Computed values

crystal	symmetry	system	theory	remark	result	experiment
LiNb3O8	P21/c	-	HSE06	-	calculated band-gap energy 4.73 eV	band gap = 3.89 eV (powder, optical absorption edge)
CO2	R-3c	at 3 GPa	LDA	-	minimum optical phonon frequency ω_min at the Γ point (imaginary modes negative) 31.94 cm-1	-
ordered ZnTe0.5Se0.5	I-42d, tetragonal	Zn vacancy	r2SCAN+rVV10 with HSE06 band edges	further charges may be stable	(-/2-) thermodynamic transition level above the valence band edge 0.83 eV; (-/2-) thermodynamic transition level below the conduction band edge 1.46 eV	-
WC-type NTa	-	Ta-site Pd, 25% Pd-doped	r2SCAN+rVV10	-	electronic density of states near the Fermi level (within about 0.4 eV) 0.305 states/eV per atom	-
CoS	P63/mmc, hexagonal	same cell size and shape as TaS	HSE06	-	net spin moment 0.50 μ_B/atom	-
orthorhombic perovskite CaS3Zr	-	Ca-site La	HSE06	-	(+/0) thermodynamic transition level above the valence band edge 2.03 eV; (+/0) thermodynamic transition level below the conduction band edge 0.00 eV	-
NO2Sc6	R-3, rhombohedral	-	r²SCAN	-	volume per atom 15.8 Å³/atom	-
AgGaMg	Immm, orthorhombic	-	r²SCAN	-	net spin moment 0.00 μ_B/atom	-
NbPdTe5	Pnma, orthorhombic	-	r2SCAN+rVV10	-	Pd 4d partial density of states at the Fermi level per eV per Pd atom 0.13; Nb 4d partial density of states at the Fermi level per eV per Nb atom 0.28; Te 5s partial density of states at the Fermi level per eV per Te atom 0.010; Te 5p partial density of states at the Fermi level per eV per Te atom 0.28	-
Er2GeI2	R-3m, rhombohedral	-	optB86b-vdW	-	theoretical density 7.02 g/cm^3; formation energy with respect to competing phases -47 meV atom⁻¹	-
CaO4Sn2	Imma, orthorhombic	-	r2SCAN + spin-orbit coupling	-	Seebeck coefficient along a at zero doping and T = 900 K -522 μV K⁻¹; Sb (undoped, 900 K) 113 μV K⁻¹; thermopower S (undoped, c direction, 900 K) -550 μV K⁻¹	-
CoK2S2	Ibam, orthorhombic	at 300 kelvin	r2SCAN+rVV10	-	lattice thermal conductivity κL of an individual 100 nm crystallite along the a axis 1.4 W m⁻¹ K⁻¹; single-grain lattice thermal conductivity κl (b axis, 100 nm grain) 1.0 W m⁻¹ K⁻¹; c-axis κph within one 100 nm crystallite 2.3 W m⁻¹ K⁻¹	-
PoTi	P63/mmc, hexagonal	-	HSE06	-	minimum optical phonon frequency ω_min at the Γ point (imaginary modes negative) 73.10 cm-1	-
Mn3S6Tl	P-3m1, trigonal	-	r2SCAN+rVV10	-	calculated band-gap energy (incl. SOC) 0.00 eV	-
Co3Hf4Mn	Pmmm, orthorhombic	-	r²SCAN	-	calculated band-gap energy (incl. SOC) 0.00 eV	-
RuZn2Zr3	P-3m1, trigonal	-	r²SCAN	-	electronic DOS at the Fermi energy 0.39 per eV per atom	-
Hf11LiRb3Te24	P-1, triclinic	-	r2SCAN+rVV10	-	theoretical density 6.61 g/cm^3; cohesive energy of the solid 4.54 eV/atom	-
BiCuSe3Sr	P21/m, monoclinic	-	r2SCAN + spin-orbit coupling	The undoped crystal's own electrons and holes change the coefficient by 10 μV/K or more up to 10¹⁸ per cm³ at 300 K, up to 10¹⁹ at 600 K and up to 10²⁰ at 900 K, and the second set's often at heavier doping and lower temperature too. Those values, of which some even have their sign reversed, hang on the gap, and on giving electrons and holes the same relaxation time. r2SCAN usually makes a gap too narrow. HSE06 gives these bands a gap of 0.93 eV	thermopower of the undoped material at 300 K assuming DOS-proportional scattering -569 μV K⁻¹; thermopower of the undoped material at 600 K assuming DOS-proportional scattering -279 μV K⁻¹; thermopower of the undoped material at 900 K assuming DOS-proportional scattering -176 μV K⁻¹	-
LaCo2B2	I4/mmm	(001) surface	RPBE	-	adsorption energy of atomic nitrogen at the GGA-RPBE level -1.32 eV	-
BeBiCsS3	P21/m, monoclinic	-	r2SCAN+rVV10	-	calculated minimum direct band gap with spin-orbit coupling 1.79 eV	-
InN	F-43m	-3% biaxial strain in the (110) plane	SevenNet-l3i5 (machine-learned potential)	without LO-TO splitting	top zone-centre optical mode 452 cm-1	InN (F-43m): highest zone-centre phonon = 457 cm⁻¹ (film, Raman scattering)
InAl2F9	P-3c1	temperature: 300, grain: 20, mass of: In, mass: 27.0	Boltzmann equation in r2SCAN, with In's mass set to 27	-	wave-like tunneling fraction of the lattice thermal conductivity at 300 K from the Boltzmann transport equation in r2SCAN with the mass of one element altered 14.14 %; r2SCAN BTE 4ph share of heat-carrying phonon scattering at T = 300 K with mass substitution on one element 10.1 %; mean free path Λ50 at which the normalized cumulative κ_lat reaches 0.5 (r²SCAN BTE, one element's mass modified, T = 300 K) 19.3 nm; κL along a at 300 K (BTE, r2SCAN, one element's mass modified) 5.37 W m⁻¹ K⁻¹; b-direction κph at 300 K from the Peierls–Boltzmann equation at the r²SCAN level, with one element assigned a different atomic mass 5.37 W m⁻¹ K⁻¹; lattice thermal conductivity along the c axis at 300 K (BTE, r2SCAN, one element's mass modified) 8.94 W m⁻¹ K⁻¹	-
CrPt5	Pm, monoclinic	+2.4% [010] uniaxial strain, lateral dimensions fixed	HSE06	-	calculated band-gap energy 0.00 eV	-
Ag2BeGeSe4	I-4	Ge on Be's site, in the growth that favours it most	r2SCAN with HSE06 band edges	further charges may be stable	formation energy E_f of the defect with charge +2 for a Fermi level at the top of the valence band -0.64 eV; formation energy E_f of the defect with charge +1 for a Fermi level at the top of the valence band 0.22 eV; formation energy E_f of the defect with charge 0 for a Fermi level at the top of the valence band 0.86 eV	-
BaIn6Pd4	I-42m, tetragonal	-	r²SCAN	-	interband ε2 at 3 eV 10; interband ε2 at 5 eV 5.1	-
Mo2STe3	C2/m	sheet, 3 layers	r2SCAN+rVV10	-	cleavage energy Ecl 0.38 J/m2	-
Fe15Ni	Pm-3m	-	r²SCAN	-	Fe-projected ⟨ωph⟩ 223 cm-1; Ni-projected ⟨ωph⟩ 210 cm-1	-
ThFe2SiC	Cmcm	-	r²SCAN	-	N(EF) with SOC 0.14 per eV per atom	-
CsKNa2Se2	P4mm	-	PBEsol	-	directionally averaged hole effective mass (harmonic mean) 1.099 m_e	-
BaCu3	Pmmn, orthorhombic	-	r²SCAN	-	reflectivity at 450 nm 48 %; reflectivity at 550 nm 57 %; reflectivity at 633 nm 66 %; reflectivity at 650 nm 66 %	-
FeLiO4P	Pnma, orthorhombic	-	vdW-DF-cx	-	formation energy from the elements -2.00 eV/atom	formation enthalpy = -1616 kJ/mol (triphylite, 298 K)
Ge2La4Ni	P21/m, monoclinic	-	r²SCAN	-	formation energy from the elements -0.64 eV/atom	-